compound, space group, observed, method, remark, formation energy [eV/atom]
ScGaAl2N4, C2/m, -, vdW-DF, doubtful: it includes the strain energy of another functional's geometry, -1.21
Ba3CaGe2O9, P-3m1, -, MACE-MPA-0 (machine-learned potential), -, -2.30
Cs2Ni3Te4, Fmmm, -, r2SCAN+rVV10, -, -0.56
Ta4V13Cr3B16, Pmmm, -, r2SCAN, -, -0.77
AcFePuO6, P312, -, r2SCAN+U, -, -2.68
Ir3Ag4Cu, P2/m, -, MS1, doubtful: it includes the strain energy of another functional's geometry, 0.50
Co3RuGa4, I4/mmm, -, PBEsol, -, -0.33
ScVIr6, P4/mmm, -, PET-OMat-S (machine-learned potential), -, -0.56
Ta2VN3, P-62c, -, LDA, doubtful: it includes the strain energy of another functional's geometry, -1.46
SiGe3C, Imm2, -, SevenNet-l3i5 (machine-learned potential), -, 0.34
ordered YSn0.5Ge0.5, P21/m, -, r2SCAN, -, -0.90
TaNi2Rh, Amm2, -, r2SCAN+rVV10, -, -0.44
Os2Ir5Al8, Cmmm, -, r2SCAN, -, -0.90
Ba(IO3)2·H2O, C2/c, formation enthalpy -1322 kJ/mol for BaH2I2O7 (compiled standard thermodynamic table), PBE0, -, -1.01
BaSr2SnSe4, Imma, -, r2SCAN+rVV10, -, -1.86
Ba12Zn5In, Immm, -, r2SCAN, -, -0.16